Calculated properties

| compound | space group | case | functional | remark | cell volume per atom [Å3/atom] | lab value |
|---|---|---|---|---|---|---|
| C34H54Te2 | #2 | - | HSE06+D3 | - | 8.6 | - |
| Mg2NiAu4 | #139 | - | TM | - | 17.0 | - |
| YPdAs | Pnma | - | r²SCAN | - | 19.2 | - |
| NbSe2Br2 | #12 | - | rVV10 | - | 26.3 | volume = 25.58 Å³/atom (293 K, diffraction) |
| PdNiP | #189 | - | GGA-PBEsol | - | 12.2 | - |
| CaNi2In2 | #2 | - | PET-OMat-S (machine-learned potential) | - | 20.5 | - |
| FePdS2 | #187 | 8 GPa | r²SCAN | doubtful | 14.8 | - |
| PuTeBr | Cmcm | - | r²SCAN+rVV10 | - | 36.6 | - |